Task: estimate the r2SCAN result for tetragonal Pd3YSi [P4mm, #99].
Answer: E_above_hull 54 meV atom⁻¹, cohesive energy (E_coh) 5.11 eV atom⁻¹, N(EF) 0.53 per eV per atom, bare electronic specific heat coefficient γ 6.25 mJ/(mol K²) and density ρ 8.22 g/cm³

Q: What does r2SCAN give for trigonal IrAlPdO6 [P-31c, #163]?
A: The E_above_hull is 84 meV atom⁻¹, the cohesive energy (E_coh) is 4.86 eV atom⁻¹, the N(EF) is 0.32 per eV per atom, the bare electronic specific heat coefficient γ is 6.84 mJ/(mol K²), the density ρ is 7.80 g/cm³ and the formation enthalpy with spin-orbit coupling is -1.334 eV atom⁻¹.

Task: estimate the r2SCAN result for tetragonal AgRhSc2 [P4/mmm, #123].
Answer: E_above_hull 58 meV atom⁻¹, cohesive energy (E_coh) 4.70 eV atom⁻¹, N(EF) 0.59 per eV per atom, bare electronic specific heat coefficient γ 5.52 mJ/(mol K²) and density ρ 6.90 g/cm³

Task: estimate the r2SCAN result for monoclinic VTi3S4 [P2/m, #10].
Answer: E_above_hull 87 meV atom⁻¹, cohesive energy (E_coh) 5.30 eV atom⁻¹, N(EF) 0.57 per eV per atom, bare electronic specific heat coefficient γ 10.72 mJ/(mol K²) and density ρ 4.38 g/cm³

Task: estimate the r2SCAN result for tetragonal CuCaSr2Ba [P4/mmm, #123].
Answer: E_above_hull 67 meV atom⁻¹, cohesive energy (E_coh) 2.30 eV atom⁻¹, N(EF) 0.90 per eV per atom, bare electronic specific heat coefficient γ 10.60 mJ/(mol K²) and density ρ 3.07 g/cm³

Q: What does r2SCAN give for La3Pt2Ga4 [C2/m]?
A: The E_above_hull is 12 meV atom⁻¹, the cohesive energy (E_coh) is 4.84 eV atom⁻¹, the N(EF) is 0.36 per eV per atom, the bare electronic specific heat coefficient γ is 7.56 mJ/(mol K²), the density ρ is 8.84 g/cm³ and the formation enthalpy with spin-orbit coupling is -1.001 eV atom⁻¹.

Q: What does PET-OMAD-S (machine-learned potential) give for hexagonal AlTa [P-6m2, #187]?
A: The 298.15 K entropy is 60.26 J/(mol K).

Q: What does r2SCAN give for orthorhombic ZnNi2Ba3 [Pnma, #62]?
A: The E_above_hull is 129 meV atom⁻¹, the cohesive energy (E_coh) is 2.78 eV atom⁻¹, the N(EF) is 0.57 per eV per atom, the bare electronic specific heat coefficient γ is 7.98 mJ/(mol K²) and the density ρ is 5.33 g/cm³.

Task: estimate the r2SCAN result for La2MgCu4Al3 [P-4m2].
Answer: E_above_hull 49 meV atom⁻¹, cohesive energy (E_coh) 3.92 eV atom⁻¹, N(EF) 0.67 per eV per atom, bare electronic specific heat coefficient γ 15.9 mJ/(mol K²) and density ρ 5.49 g/cm³

Task: estimate the r2SCAN result for Ni3P [I-4].
Answer: CV at 50 K 16.4 J/(mol K), CV at 100 K 48.0 J/(mol K), CV at 200 K 78.8 J/(mol K), CV at 298 K 89.2 J/(mol K), CV at 600 K 96.8 J/(mol K) and CV at 1000 K 98.8 J/(mol K)
Experimentally, it has a heat capacity of 87.79 J/(mol K) (298 K).

Q: What does PBEsol+DMFT give for RhSn [P213] (at 1.5 GPa)?
A: The electronic specific heat coefficient is 1.370 mJ/(mol K²).

Task: estimate the r2SCAN result for orthorhombic Ga4AuPdSc2 [Amm2, #38].
Answer: E_above_hull 0.0 meV atom⁻¹, cohesive energy (E_coh) 4.09 eV atom⁻¹, N(EF) 0.24 per eV per atom, bare electronic specific heat coefficient γ 4.64 mJ/(mol K²), density ρ 8.15 g/cm³ and formation enthalpy with spin-orbit coupling -0.730 eV atom⁻¹

Task: estimate the r2SCAN+U+rVV10 result for tetragonal CrTlBr2F [P4/mmm, #123].
Answer: E_above_hull 10 meV atom⁻¹, N(EF) 0.08 per eV per atom, bare electronic specific heat coefficient γ 1.00 mJ/(mol K²), density ρ 6.16 g/cm³ and formation enthalpy with spin-orbit coupling -1.441 eV atom⁻¹

Task: estimate the PBEsol+DMFT result for monoclinic V3TiSSe7 [Pm, #6] (in the TiMo3SSe7 lattice).
Answer: electronic specific heat coefficient 55.86 mJ/(mol K²)

Task: estimate the r2SCAN result for MgAgGa [P-6m2].
Answer: E_above_hull 18 meV atom⁻¹, cohesive energy (E_coh) 2.61 eV atom⁻¹, N(EF) 0.28 per eV per atom, bare electronic specific heat coefficient γ 1.95 mJ/(mol K²) and density ρ 6.20 g/cm³

Q: What does r2SCAN give for rhombohedral Cu3IrSc4 [R-3m, #166]?
A: The E_above_hull is 0.0 meV atom⁻¹, the cohesive energy (E_coh) is 4.88 eV atom⁻¹, the N(EF) is 0.70 per eV per atom, the bare electronic specific heat coefficient γ is 13.28 mJ/(mol K²), the density ρ is 6.93 g/cm³ and the formation enthalpy with spin-orbit coupling is -0.509 eV atom⁻¹.

Task: estimate the r2SCAN result for monoclinic Sn4Rh2Ba3 [C2/m, #12].
Answer: E_above_hull 59 meV atom⁻¹, cohesive energy (E_coh) 4.02 eV atom⁻¹, N(EF) 0.54 per eV per atom, bare electronic specific heat coefficient γ 11.43 mJ/(mol K²), density ρ 6.69 g/cm³ and formation enthalpy with spin-orbit coupling -0.686 eV atom⁻¹

Q: What does r2SCAN give for trigonal Zn2Au2LaBa [P-3m1, #164]?
A: The E_above_hull is 1 meV atom⁻¹, the cohesive energy (E_coh) is 3.29 eV atom⁻¹, the N(EF) is 0.51 per eV per atom, the bare electronic specific heat coefficient γ is 7.14 mJ/(mol K²), the density ρ is 8.63 g/cm³ and the formation enthalpy with spin-orbit coupling is -0.678 eV atom⁻¹.

Task: estimate the r2SCAN+rVV10 result for Sr4AlP4 [P42/nmc].
Answer: E_above_hull 90 meV atom⁻¹, cohesive energy (E_coh) 4.03 eV atom⁻¹, N(EF) 0.68 per eV per atom, bare electronic specific heat coefficient γ 14.49 mJ/(mol K²) and density ρ 3.41 g/cm³

Task: estimate the r2SCAN result for tetragonal AlGa3Ir4Ca2 [P-4m2, #115].
Answer: E_above_hull 35 meV atom⁻¹, cohesive energy (E_coh) 5.18 eV atom⁻¹, N(EF) 0.33 per eV per atom, bare electronic specific heat coefficient γ 7.7 mJ/(mol K²), density ρ 9.95 g/cm³ and formation enthalpy with spin-orbit coupling -0.682 eV atom⁻¹

Task: estimate the r2SCAN result for Ni2RhPt [P4/mmm].
Answer: E_above_hull 25 meV atom⁻¹, cohesive energy (E_coh) 5.16 eV atom⁻¹, N(EF) 1.18 per eV per atom, bare electronic specific heat coefficient γ 11.12 mJ/(mol K²), density ρ 13.49 g/cm³ and formation enthalpy with spin-orbit coupling -0.051 eV atom⁻¹

Task: estimate the r2SCAN+rVV10 result for AgScSnSe4 [Imma].
Answer: CV at 50 K 67.9 J/(mol K), CV at 100 K 124.6 J/(mol K), CV at 200 K 158.9 J/(mol K), CV at 298 K 167.3 J/(mol K), CV at 600 K 172.9 J/(mol K) and CV at 1000 K 173.6 J/(mol K)

Task: estimate the r2SCAN result for tetragonal NbTi2Si2 [P4/mbm, #127].
Answer: E_above_hull 21 meV atom⁻¹, cohesive energy (E_coh) 5.82 eV atom⁻¹, N(EF) 0.45 per eV per atom, bare electronic specific heat coefficient γ 5.25 mJ/(mol K²) and density ρ 5.30 g/cm³

Task: estimate the r2SCAN+rVV10 result for triclinic Tl6Hg2Te3 [P-1, #2].
Answer: E_above_hull 64 meV atom⁻¹, cohesive energy (E_coh) 2.32 eV atom⁻¹, N(EF) 0.09 per eV per atom, bare electronic specific heat coefficient γ 2.3 mJ/(mol K²), density ρ 9.31 g/cm³ and formation enthalpy with spin-orbit coupling -0.174 eV atom⁻¹

Task: estimate the r2SCAN result for FeIr [I41/amd].
Answer: E_above_hull 104 meV atom⁻¹, cohesive energy (E_coh) 5.99 eV atom⁻¹, N(EF) 0.69 per eV per atom, bare electronic specific heat coefficient γ 3.24 mJ/(mol K²), density ρ 15.57 g/cm³ and formation enthalpy with spin-orbit coupling -0.098 eV atom⁻¹

Q: What does PBEsol+DMFT give for trigonal CrMo2W2N5 [P3m1, #156] (ordered, space group P3m1, 4% unlike pairs)?
A: The electronic specific heat coefficient is 24.23 mJ/(mol K²).

Q: What does r2SCAN+U give for tetragonal Ni2ZnF6 [P4_2/mnm, #136]?
A: The CV at 50 K is 27.9 J/(mol K), the CV at 100 K is 85.5 J/(mol K), the CV at 200 K is 159.3 J/(mol K), the CV at 298 K is 189.9 J/(mol K), the CV at 600 K is 215.1 J/(mol K) and the CV at 1000 K is 220.5 J/(mol K).

Task: estimate the PET-OMAD-S (machine-learned potential) result for hexagonal CuSrP [P-6m2, #187].
Answer: lowest zone-centre optic mode frequency (negative when imaginary) 131.4 cm-1, average linear thermal expansion coefficient at room temperature 9.935 10⁻⁶/K, CTE perpendicular to c at room temperature 14.89 10⁻⁶/K, c-axis coefficient of thermal expansion (CTE) at room temperature 0.023 10⁻⁶/K, Grüneisen constant γ at room temperature 1.030 and heat capacity at constant pressure (300 K) 70.86 J/(mol K)

Task: estimate the r2SCAN result for orthorhombic Cu3Sr2Si5 [Ibam, #72].
Answer: E_above_hull 50 meV atom⁻¹, cohesive energy (E_coh) 4.18 eV atom⁻¹, N(EF) 0.22 per eV per atom, bare electronic specific heat coefficient γ 5.1 mJ/(mol K²) and density ρ 4.83 g/cm³

Q: What does PBEsol+DMFT give for monoclinic PtMo2Se6 [C2/m, #12]?
A: The electronic specific heat coefficient is 2.970 mJ/(mol K²).

Task: estimate the r2SCAN, harmonic result for orthorhombic AlPmO3 [Pnma, #62].
Answer: ratio of the frequencies just above and just below the lowest phonon gap in r2SCAN (1 for a gapless spectrum) 1.04, DFT-r2SCAN zero point energy 72.6 meV atom⁻¹ and vibrational entropy S_vib at 298 K (r2SCAN) 86.0 J/(mol K)

Q: What does PBEsol+DMFT at 600 K with a fixed double counting give for hexagonal Ni4YB [P6/mmm, #191]?
A: The relative DMFT spectral weight of the magnetic ions at the poorer gap edge (taken as 0 for no gap or a gap set by a wide band) is 0.00 % and the electronic heat capacity coefficient by DMFT is 6.24 mJ/(mol K²).
Experiment gives it a Sommerfeld coefficient of 14.1 mJ/(mol K²) (at a low temperature, from the heat capacity).